| Crystal | Symmetry | System | Method | Remark | V/N [Å^3/atom] | experimental value |
|---|---|---|---|---|---|---|
| Sc3Cu4Si4 | Immm | - | DFT (r2SCAN) | - | 15.5 | - |
| MoOBr3 | P2_1/c | - | r2SCAN+U+rVV10 | - | 25.4 | - |
| C13H11Br2N2Sb | Cm | - | hybrid DFT (HSE06) | - | 14.9 | volume 12.23 Å³/atom (120 K, diffraction) |
| In4Se3S2 | C2/m | - | MACE-MPA-0 (machine-learned potential) | - | 26.3 | - |
| TiGeO4 | Pmc2_1 | - | MACE-MPA-0+D3(BJ) (machine-learned potential) | - | 12.3 | - |
| VPb2 | P6_222 | - | DFT (r2SCAN) | not the ground state | 24.9 | - |
| Mn2Fe3W(PO4)6 | R3 | - | r2SCAN+U | - | 12.5 | - |
| Ti6Cd2Cu | Fmmm | uniaxial strain ε = +2.25% along [010] | hybrid DFT (HSE06) | - | 17.4 | - |
| AgScCr2O8·2H2O | P-1 | - | DFT (r2SCAN) | - | 11.1 | volume 11.36 Å³/atom (diffraction) |
| Zn2SnGeAs4 | Aem2 | - | DFT (r2SCAN) | - | 24.0 | - |
| Nb6PtIn | Pm-3 | - | DFT (r2SCAN) | - | 17.9 | - |
| Cu2CoB2O6 | P21/c | - | r2SCAN+U | - | 10.0 | volume 9.90 Å³/atom (diffraction) |